Simulation summary

rhombohedral YKGe4 in R-3m by GGA-PBEsol → line resistivity at 8 nm linewidth and 300 K (square cross-section) 54.4 μΩ·cm
monoclinic ordered MoTe1.5S0.5 in Cm by r2SCAN+D4 → ΔHf -0.4 eV/atom
trigonal CrOF in P3m1 by r2SCAN+rVV10 → volume 11 Å^3/atom
monoclinic TiLuNa3O5 in C2 by HSE06, of the electrons alone, at long wavelengths → optical anisotropy Δn 0.215, n 1.850
hexagonal Ni9Zr2Sc in P63/mmc by r²SCAN → density ρ 8.23 g/cm^3, decomposition energy (negative if stable) 13 meV/atom, cohesive energy of the solid 5.19 eV/atom, N(EF) 0.58 per eV per atom
orthorhombic Cd3Mg3ScLu in Pmm2 by r²SCAN → intrinsic resistivity at 300 K 12 μΩ·cm
trigonal Al2Rb2Sb2O7 in P-3m1 by r²SCAN → electron band mass 0.75 m₀
hexagonal Hg3AsSe4Br in P63mc by HSE06+D3 → calculated energy gap 1.9 eV [observed: band gap = 2.1 eV (optical absorption)]